compound	unit-cell volume (measured)
CaAlB3O7 (Cmme, 48 atoms per cell, diffraction)	408.3 Å³, or 8.51 Å³ per atom
CHNS (P-1, Z = 6, diffraction)	328.3 Å³, or 13.68 Å³ per atom